DFT results

| crystal | space group | experiment | functional | result |
|---|---|---|---|---|
| Na3Zn2Al3S8 | P-4 | - | r²SCAN | G-modulus 17 GPa; Young's modulus E 45 GPa |
| TiAl3-type Pd3V | - | Pd3V (alloy, Fm-3m): shear modulus 68.5 GPa (ultrasonic sound velocities at 10 MHz), bulk modulus 179.7 GPa (ultrasonic sound velocities at 10 MHz) | r²SCAN | G-modulus 76.4 GPa; Young's modulus E 202 GPa; Poisson's ratio σ 0.32; ρ_calc 10.6 g cm⁻³; bulk modulus B 185 GPa; AU 1.4 |
| OsC6N4H8Cl4 | P-1 | - | r²SCAN+rVV10 | G-modulus 7.5 GPa; Young's modulus E 19.6 GPa; Poisson's ratio σ 0.30; ρ_calc 2.80 g cm⁻³; bulk modulus B 15.6 GPa; AU 1.9 |
| BiTbO2Cl2 | P4/nmm | - | r²SCAN+rVV10 | G-modulus 38 GPa; Young's modulus E 98 GPa |
| Cr2AlS4 | Fd-3m | - | r²SCAN | G-modulus 37 GPa; Young's modulus E 97 GPa |
| Zn4AgNi | C2/m | - | r²SCAN | G-modulus 38.7 GPa; Young's modulus E 104 GPa; Poisson's ratio σ 0.35; ρ_calc 8.65 g cm⁻³; bulk modulus B 116 GPa; AU 4.7 |
| La5NiTe2 | Pbam | - | r²SCAN+rVV10 | G-modulus 23.5 GPa; Young's modulus E 60.9 GPa; Poisson's ratio σ 0.29; ρ_calc 6.92 g cm⁻³; bulk modulus B 47.7 GPa; AU 1.2 |
| Al2CoTa | P4/mmm | - | r²SCAN | G-modulus 110 GPa; Young's modulus E 270 GPa; Poisson's ratio σ 0.23; ρ_calc 8.78 g cm⁻³; bulk modulus B 170 GPa; AU 0.30 |
| CuPSe3 | C2/m | - | r²SCAN+rVV10 | G-modulus 14.4 GPa; Young's modulus E 37.0 GPa; Poisson's ratio σ 0.28; ρ_calc 4.91 g cm⁻³; bulk modulus B 22.2 GPa; AU 5.8 |
| beta-copper niobate | - | - | r²SCAN | G-modulus 67 GPa; Young's modulus E 172 GPa |
| TaRb3S4 | Pnma | - | r²SCAN+rVV10 | G-modulus 8.8 GPa; Young's modulus E 23.1 GPa; Poisson's ratio σ 0.31; ρ_calc 3.73 g cm⁻³; bulk modulus B 20.0 GPa; AU 0.19 |
| NiAs-type palladium antimonide | - | density 9.37 g/cm³ (sudburyite, directly measured) | r²SCAN | G-modulus 33.2 GPa; Young's modulus E 91.0 GPa; Poisson's ratio σ 0.37; ρ_calc 9.19 g cm⁻³; bulk modulus B 115 GPa; AU 0.73 |
| Pb3NiY5 | P6_3/mcm | - | r²SCAN | G-modulus 36.9 GPa; Young's modulus E 92.6 GPa; Poisson's ratio σ 0.25; ρ_calc 7.68 g cm⁻³; bulk modulus B 61.4 GPa; AU 0.15 |
| Ru5Ta3 | Pbam | - | r²SCAN | G-modulus 120 GPa; Young's modulus E 315 GPa |
| SnZn2SiN4 | Pc | - | r²SCAN | G-modulus 92 GPa; Young's modulus E 236 GPa |
| Mg3TiNi2 | Fd-3m | - | r²SCAN | G-modulus 53.3 GPa; Young's modulus E 133 GPa; Poisson's ratio σ 0.24; ρ_calc 4.09 g cm⁻³; bulk modulus B 86.4 GPa; AU 0.06 |
| Ta6Nb2Au | C2/m | - | r²SCAN | G-modulus 58.2 GPa; Young's modulus E 159 GPa; Poisson's ratio σ 0.37; ρ_calc 15.2 g cm⁻³; bulk modulus B 198 GPa; AU 0.21 |
| Zn2CdMgTe4 | I-42m | - | r²SCAN+rVV10 | G-modulus 18 GPa; Young's modulus E 47.1 GPa |
| Sc8CoAl2 | Immm | - | r²SCAN | G-modulus 43.7 GPa; Young's modulus E 108 GPa; Poisson's ratio σ 0.23; ρ_calc 3.38 g cm⁻³; bulk modulus B 67.7 GPa; AU 0.23 |
| LiGe2N3 | Cmc2_1 | - | r²SCAN | G-modulus 94.6 GPa; Young's modulus E 230 GPa; Poisson's ratio σ 0.22; ρ_calc 4.86 g cm⁻³; bulk modulus B 135 GPa; AU 0.13 |
| MoO3 (molybdenum(VI) oxide) | Cc | - | r²SCAN+U | G-modulus 27 GPa; Young's modulus E 64 GPa |
| Au4AgCa5 | P4/mmm | - | r²SCAN | G-modulus 20.2 GPa; Young's modulus E 53.6 GPa; Poisson's ratio σ 0.33; ρ_calc 7.66 g cm⁻³; bulk modulus B 51.8 GPa; AU 0.06 |
| Ir3Tm5 | P6_3/mcm | - | r²SCAN | G-modulus 33.2 GPa; Young's modulus E 89.7 GPa; Poisson's ratio σ 0.35; ρ_calc 13.4 g cm⁻³; bulk modulus B 99.8 GPa; AU 0.05 |
| W3NbTa2 | Cmmm | - | r²SCAN | G-modulus 73.7 GPa; Young's modulus E 201 GPa; Poisson's ratio σ 0.37; ρ_calc 16.6 g cm⁻³; bulk modulus B 252 GPa; AU 0.21 |